Simulation summary

| crystal | symmetry | case | method | remark | result | lab value |
|---|---|---|---|---|---|---|
| Zr3SiAs | Cmcm | - | r2SCAN | - | density 5.975 g/cm³; mean distance to the nearest neighbour 2.631 Å; lattice constant a 3.734 Å; lattice constant b 12.41 Å; lattice constant c 9.037 Å; mean distance from the As site to its 6 nearest neighbours 2.644 Å | - |
| Ca2PdAu | P4/mmm | - | r2SCAN | - | density 7.07 g/cm³; energy above competing phases 35 meV/atom; cohesive energy 3.67 eV/atom; states at Fermi level 0.42 per eV per atom | - |
| amorphous Ni-P-Si-Cu (23 at.% P, 18 at.% Si and 14 at.% Cu, balance Ni) | - | - | r2SCAN | a learned potential made the glass | density 6.45 g/cm³ | - |
| LiHf3N4 | Pm-3m | - | r2SCAN | - | density 11.26 g/cm³; energy above competing phases 41 meV/atom; cohesive energy 6.76 eV/atom; states at Fermi level 0.11 per eV per atom | - |
| Y3AlC3 | Pnma | - | r2SCAN | - | density 4.99 g/cm³; energy above competing phases 98 meV/atom; cohesive energy 5.96 eV/atom | - |
| Al3GaS4F4 | P3m1 | - | HSE06+D3 | - | density 2.505 g/cm³; mean distance to the nearest neighbour 1.879 Å; lattice constant a 7.246 Å; lattice constant c 5.175 Å; mean distance from Ga to its nearest neighbour 1.763 Å; mean distance from Al to its nearest neighbour 1.651 Å | - |
| KAl3SnP4 | R3m | - | r2SCAN+rVV10 | - | density 2.91 g/cm³; energy above competing phases 34 meV/atom; cohesive energy 3.92 eV/atom | - |
| amorphous Hf-Al-Ti-O (cation ratio Hf:Al:Ti = 77:12:11) | - | - | r2SCAN+rVV10 | a learned potential made the glass | density 8.30 g/cm³ | - |
| Ca3CoMnO6 | C2/c | - | r2SCAN+U | - | density 4.32 g/cm³; energy above competing phases -31 meV/atom | - |
| LiY | P63/mmc | - | r2SCAN | - | density 3.06 g/cm³; energy above competing phases 172 meV/atom; cohesive energy 2.68 eV/atom; states at Fermi level 1.07 per eV per atom | - |
| Ta2W7 | P-3m1 | - | r2SCAN | - | density 18.70 g/cm³; mean distance to the nearest neighbour 2.740 Å; lattice constant a 4.509 Å; lattice constant c 8.315 Å; mean distance from the Ta site to its 14 nearest neighbours 2.948 Å | - |
| Cs3Ag2F6 | I4/mmm | - | r2SCAN+rVV10 | - | density 5.35 g/cm³; energy above competing phases 24 meV/atom; cohesive energy 3.51 eV/atom; states at Fermi level 0.15 per eV per atom | - |
| BaCaZn | P4/nmm | - | r2SCAN+rVV10 | - | density 3.80 g/cm³; energy above competing phases 24 meV/atom; cohesive energy 2.17 eV/atom; states at Fermi level 0.88 per eV per atom | - |
| amorphous Hf58Zr42 oxide | - | - | r2SCAN+rVV10 | a learned potential made the glass | density 7.75 g/cm³ | - |
| CaCuSn | Imm2 | - | r2SCAN | - | density 5.56 g/cm³; energy above competing phases 4 meV/atom; cohesive energy 3.58 eV/atom; states at Fermi level 0.34 per eV per atom | - |
| scandium oxysulfide | Fddd | - | r2SCAN | - | density 3.69 g/cm³ | - |
| Ag2SbPS4 | Cm | - | r2SCAN | - | density 4.43 g/cm³ | - |
| LuIr3B | Pm-3m | - | SCAN | - | density 17.88 g/cm³; states at Fermi level 0.39 per eV per atom | - |
| CsZn4As3 | P4/mmm | - | r2SCAN+rVV10 | - | density 5.65 g/cm³; energy above competing phases -41 meV/atom; cohesive energy 2.48 eV/atom | - |
| Ga2Ge | C2 | - | r2SCAN | - | density 5.60 g/cm³; energy above competing phases 66 meV/atom; cohesive energy 3.12 eV/atom; states at Fermi level 0.20 per eV per atom | - |
| amorphous (Hf0.74Ti0.26)O2 | - | - | r2SCAN+rVV10 | a learned potential made the glass | density 8.19 g/cm³ | - |
| In6CN2 | C2/m | - | r2SCAN | - | density 7.769 g/cm³; mean distance to the nearest neighbour 2.354 Å; lattice constant a 11.64 Å; lattice constant b 3.462 Å; lattice constant c 7.839 Å; β of the conventional cell 99.56 ° | - |
| AgIn2SbTe2 | Cm | - | r2SCAN | - | density 5.71 g/cm³; energy above competing phases 19 meV/atom; cohesive energy 2.77 eV/atom | - |
| amorphous Se-Te-Ge (36 at.% Te and 13 at.% Ge, balance Se) | - | - | r2SCAN+rVV10 | a learned potential made the glass | density 4.81 g/cm³ | - |
| Lu6CoV5O22(O2) | Imm2 | - | r2SCAN+U | - | density 6.20 g/cm³; energy above competing phases 102 meV/atom | - |
| Tm4RhAg | F-43m | - | r2SCAN | - | density 10.26 g/cm³; energy above competing phases -8 meV/atom; states at Fermi level 0.76 per eV per atom | - |
| PdMn | P4/mmm | - | PBEsol | - | density 9.609 g/cm³; mean distance to the nearest neighbour 2.671 Å; lattice constant a 2.773 Å; lattice constant c 3.626 Å; mean distance from the Pd site to its 12 nearest neighbours 2.705 Å | a = 2.877, c = 3.585 Å (diffraction) |
| Mo25Te8 | I4/m | no spin | r2SCAN+rVV10 | - | density 8.78 g/cm³; cohesive energy 5.09 eV/atom; states at Fermi level 0.721 per eV per atom | - |
| Nb6C2ON3 | Cm | - | r2SCAN | - | density 7.557 g/cm³; mean distance to the nearest neighbour 2.088 Å; lattice constant a 10.56 Å; lattice constant b 5.853 Å; lattice constant c 5.208 Å; β of the conventional cell 119.2 ° | - |
| Ti4CrWAl2Ga2 | P2/m | SL with (m, n) = (2, 2) | PBEsol | - | density 6.606 g/cm³; mean distance to the nearest neighbour 2.558 Å; lattice constant a 6.786 Å; lattice constant b 3.385 Å; lattice constant c 6.792 Å; β of the conventional cell 90.09 ° | - |
| CaAg6 | I4/mmm | - | r2SCAN | - | density 8.31 g/cm³; energy above competing phases 9 meV/atom; cohesive energy 2.89 eV/atom; states at Fermi level 0.33 per eV per atom | - |
| Ti3W | Fm-3m | - | r2SCAN | - | density 8.23 g/cm³; energy above competing phases 81 meV/atom; cohesive energy 5.45 eV/atom; states at Fermi level 1.38 per eV per atom | - |